Calculated properties

Experimentally, AgBiP2S6 (P-1) has a = 6.383, b = 7.144, c = 9.537 Å (single crystal, 298 K, single-crystal X-ray diffraction, on the paper's own axes). When AgBiP2S6 (space group P-1) is calculated with r²SCANh, the a-axis lattice constant is 6.447 Å, the unit-cell edge length b is 7.354 Å, the c is 9.802 Å, the lattice angle α is 93.92 °, the β is 90.26 ° and the angle between the a and b axes is 96.01 °.
We ran LDA on Ba2AuCuAs2 (space group P-6m2) (at 2 GPa) and found that its density of states N(E) averaged over approximately E_F ± 0.2 eV is 0.112 states/eV per atom.
When Y2Ag5 (space group Ibam) is calculated with r²SCAN, the R(450 nm) is 52 %, the R(550 nm) is 54 %, the R(633 nm) is 60 % and the R(650 nm) is 61 %.
When SrCoOSe (space group P63mc) is calculated with r²SCAN+rVV10, the modulus of rigidity (G) is 32 GPa and the modulus of elasticity in tension is 83 GPa.
We ran r²SCAN on Mo3Mn3B4 (space group Amm2) and found that its ΔH_f is -0.44 eV atom⁻¹.
We ran LDA on MgCdS2 (space group Cm) (remark: doubtful: it includes the strain energy of another functional's geometry) and found that its ΔH_f is -1.09 eV atom⁻¹.
We ran r²SCAN on 4H-SrMnO3 (space group P63/mmc) and found that its ρ is 5.46 g cm⁻³, its energy relative to competing phases is -34 meV per atom and its cohesive energy (E_coh) is 5.34 eV atom⁻¹.
We ran r²SCAN on chalcopyrite-type LiPN2 and found that its computed band gap is 4.35 eV.
We ran r²SCAN on Cd2Nb2O7 (space group Ima2) and found that its average Cd vibrational frequency ω_av is 98 cm⁻¹, its average Nb vibrational frequency ω_av is 239 cm⁻¹ and its average O vibrational frequency ω_av is 398 cm⁻¹.
When C10H16N4O8P2 (space group P-1) is calculated with r²SCAN+rVV10, the ΔH_f is -0.70 eV atom⁻¹.
When interstitial chlorine impurity at the interface between Mo(110) and 4H-SiC(0001) (1.22×10¹⁴ per cm²) is calculated with HSE06 (remark: another sort of site lies lower; the cell has a built-in field; an idealized interface; the same calculation in r2SCAN failed its lab check on Si and Ge), the electron injection barrier at the contact is 1.55 eV and the p-type Schottky barrier height is 1.59 eV.
We ran PBEsol on ZrTaNbN (space group P21/m) (2 + 2 superlattice) and found that its ΔH_f is -0.95 eV atom⁻¹.
We ran r²SCAN on ScMg2Pt9 (space group P4/mmm) and found that its σ_abs/V for a small spherical nanoparticle in water at λ = 400–700 nm is 11 μm²/μm³ and its σ_abs/V for a small spherical nanoparticle in water at λ = 700–1350 nm is 4.9 μm²/μm³.
When Si on Hf's site next to Sr on Hf's site in monoclinic HfO2 (space group P21/c) is calculated with HSE06, the net magnetic moment of the defect with charge -2 is 0 μ_B.
We ran r²SCAN with HSE06 band edges on a native Si interstitial (Si(i)) in Al2SiO5 (space group Pnnm) and found that its charge-state transition level (−1/0) referenced to the VBM is 5.19 eV, its charge-state transition level (−1/0) under the CBM is 1.64 eV, its charge-state transition level (−2/−1) referenced to the VBM is 5.70 eV, its charge-state transition level (−2/−1) under the CBM is 1.12 eV, its charge-state transition level (−3/−2) referenced to the VBM is 6.74 eV and its charge-state transition level (−3/−2) under the CBM is 0.09 eV.
When amorphous Co63Cr20Zr17 is calculated with r²SCAN (remark: a learned potential made the glass), the mass density is 7.91 g cm⁻³.
When BaSr2MgSi2O8 (space group P-3m1) (at 300 K) is calculated with r²SCAN, the phonon thermal conductivity (κ_ph) is 2.8 W/mK, the isotopically pure lattice thermal conductivity is 2.9 W/mK, the κ_L at 100 nm grain size is 2.4 W/mK, the lattice thermal diffusivity (D_lat) is 1.2 mm²/s, the heat capacity at constant volume (C_v) is 2.33 MJ/(m³ K) and the heat-capacity-weighted anharmonic linewidth (% of frequency) is 2.9.
When the HfSe2/PtTeSe vdW heterojunction is calculated with r²SCAN+rVV10, the E_bind is 14.3 meV/Å^2, the interlayer distance is 3.38 Å and the interfacial dipole is -0.0252 eV.
We ran r²SCAN on Ag2ZnSnS3Te (space group Cm) (Cm order with 67% unlike pairs) and found that its V/N is 24.9 Å3/atom.
We ran r²SCAN+rVV10 and r²SCAN on Ca2MgAs2 (space group Cmc21) and found that its centre wavenumber of the strongest Raman band is 158 cm⁻¹, its percentage share of the strongest Raman line in the spectrum's area is 16, its Raman scattering efficiency of the most intense mode is 290 ×10⁻⁹ per cm per sr, its Raman scattering efficiency integrated over the whole spectrum is 1800 ×10⁻⁹ per cm per sr and its mean ε_∞ is 7.78.
When KNiCl3 (space group P63cm) is calculated with r²SCAN+U, the critical temperature for antiferromagnetic order is 8.5 K, the magnetic transition temperature (MFA) is 15 K and the θ_CW is -17 K.
When ordered Hf0.875Zr0.125O2 (space group I-4m2) is calculated with r²SCAN, the inverse volume compressibility is 192 GPa.
We ran r²SCAN on the (11-21) surface plane of Pd2Si (space group P-62m) and found that its γ_surf is 1.46 J m-2.
We ran r²SCAN+U on CaCu2F6 (space group C2/m) and found that its distance to the convex hull is 44 meV per atom and its ρ is 3.87 g cm⁻³.